CdCa4O5 (I4/m, no. 87) was studied in r²SCAN shifted to the HSE06 gap, where its long-wavelength index of refraction equals 1.90, its high-frequency dielectric constant equals 3.62, its refractive index at a wavelength of 589 nm equals 1.94, its birefringence in the long-wavelength limit equals 0.006, its birefringence value (Δn) at λ = 589 nm equals 0.008 and its Abbe number equals 34.

Within DFT-r2SCAN, InAu2Ca2 (P4/mbm, no. 127) is found to have an abs(C_Q) for In of 155 MHz and a frequency of the uppermost In NQR line of 25.8 MHz.

Within r²SCAN with HSE06 band edges, the Ti_Al defect in 2H-AlN is found to have a number of unpaired electrons per defect of charge +1 of 0.00, a number of unpaired electrons per defect of charge 0 of 1 and a number of unpaired electrons per defect of charge -1 of 2.

The (110) surface of ZnIn4Ga (I422) (ending in half a plane of In over In) was studied in DFT-r2SCAN, where its scalar surface stress ½ Tr f (positive if tensile) equals 0.7 N/m.

Ga8ZnAg6 (R-3, no. 148) was studied in DFT-r2SCAN, where its C11 equals 94.4 GPa, its C12 equals 74.4 GPa, its C13 equals 58.3 GPa, its C33 equals 90.1 GPa, its C44 equals 20.2 GPa and its C14 equals 2.0 GPa.

Within r²SCAN+rVV10, SnS (Cmcm, no. 63) is found to have an electron affinity (EA) of a single layer of 3.04 eV, a layer thickness between outermost atomic planes of 2.96 Å, a strain ε of the layer when freed from the bulk of -0.2 %, a bulk layer spacing d of 5.78 Å and a minimum interlayer atom–atom distance of 3.54 Å.

The (20-21) facet of Cd3Pd2La (P6/mmm, no. 191) was studied in DFT-PBEsol, where its surface energy σ equals 1.01 J/m2.

Within SevenNet-l3i5 (machine-learned potential), Ta5Nb3Si6 (Amm2) is found to have a modulus of rigidity (Hill average) of 43.54 GPa, an E_Hill of 121.0 GPa, a highest phonon frequency at q = 0 for the cell used in the calculation of 378.7 1/cm, an enthalpy of mixing ΔH_mix from the I4/mmm end members Nb4Si3 and Ta4Si3 of -5.377 meV per atom, a Poisson's ratio (Hill) of 0.390 and a polycrystalline longitudinal sound velocity of 4.912 km s⁻¹.

Within DFT-r2SCAN, Hf3UC4 (R-3m, no. 166) is found to have a density of 12.88 g/cm^3, a signed distance to the hull of all other phases (positive above) of 10 meV per atom, an atomization energy per atom of 7.75 eV per atom and a DOS at the Fermi level of 0.34 per eV per atom.

Within r²SCAN+rVV10 with HSE06 band edges, GaSb (110) covered by AgAlTe2 (110) (remark: not checked against measurements) is found to have a valence band offset ΔE_v (positive if lower in GaSb) of -0.86 eV and a conduction band offset ΔE_c (positive if lower in GaSb) of 0.48 eV.

Within DFT-r2SCAN, Ga5P2As2Sb (Imm2, no. 44) is found to have an effective mass of electrons of 0.09 m_0.

Within DFT-PBEsol, AlGa2PAs2 (P3m1, no. 156) (P = 3 GPa) is found to have a V/N of 21.1 Å3/atom.

InLiK2As2 (Cmce, no. 64) was studied in DFT-r2SCAN, where its net spin moment equals 0.00 μ_B/atom.

Nb3LiO8 (Cmcm, no. 63) was studied in DFT-r2SCAN, where its wavenumber of the most intense infrared band equals 497 1/cm, its absolute infrared intensity of the most intense band equals 4617 km/mol, its combined IR intensity of all vibrational modes equals 16520 km/mol and its max. polar LO freq. equals 1021 1/cm.

VTiC2 (P6_3/mmc, no. 194) was studied in DFT-r2SCAN, where its mean imaginary dielectric constant ε₂ due to interband transitions at wavelengths of 800 to 2500 nm equals 22.

Within DFT-HSE06, V2AlO4 (I-4m2, no. 119) is found to have a computed bandgap of 0.89 eV.

cubic CaSiO3 perovskite (Pm-3m) (-1.5% biaxial strain in the (001) plane) was studied in rigid-ion Morse (force field), where its V/N equals 9.6 Å3/atom. In experiments on unstrained CaSiO3 (P-1), the volume is 13.26 Å³/atom (diffraction).

Within DFT-r2SCAN, La2GaN3 (C2/c) is found to have a density of 6.92 g/cm^3, a signed distance to the hull of all other phases (positive above) of -26 meV per atom and an atomization energy per atom of 5.43 eV per atom. Experiment gives La2GaN3 (phase not stated) a density of 6.97 g/cm³ (167 K, calculated from X-ray cell).

Au2AsTe (Cm, no. 8) was studied in r²SCAN+rVV10, where its d_NN(Au–As) equals 2.48 Å, its d_NN(As–Te) equals 2.63 Å and its d_NN(Au–Te) equals 2.69 Å.

Ru2LaSi2N (I4/mmm, no. 139) was studied in DFT-r2SCAN, where its density of states at the Fermi level equals 0.22 per eV per atom.

The (1 0 3) facet of Bi2SnBa7O2 (I4/mmm, no. 139) (half a layer of Sn termination above Ba) was studied in r²SCAN+rVV10, where its scalar surface stress ½ Tr f (positive if tensile) equals 0.2 N/m.

Within r²SCAN+rVV10, ReTeS (F-43m, no. 216) is found to have a V/N of 21.3 Å3/atom. Experimentally, it has a volume of 21.19 Å³/atom (diffraction).

CdSb2 (I4_122, no. 98) was studied in HSE06 + SOC, where its a-axis Seebeck coefficient α_a (undoped, T = 300 K) equals -92 μV K⁻¹, its a-axis Seebeck coefficient α_a (undoped, T = 600 K) equals -32 μV K⁻¹, its a-axis Seebeck coefficient α_a (undoped, T = 900 K) equals -44 μV K⁻¹, its undoped c-axis Seebeck coefficient at 300 K equals -245 μV K⁻¹, its undoped c-axis Seebeck coefficient at 600 K equals -232 μV K⁻¹ and its undoped c-axis Seebeck coefficient at 900 K equals -198 μV K⁻¹.

SnCd2SiP4 (I-42m, no. 121) was studied in DFT-HSE06, where its computed bandgap equals 0.98 eV.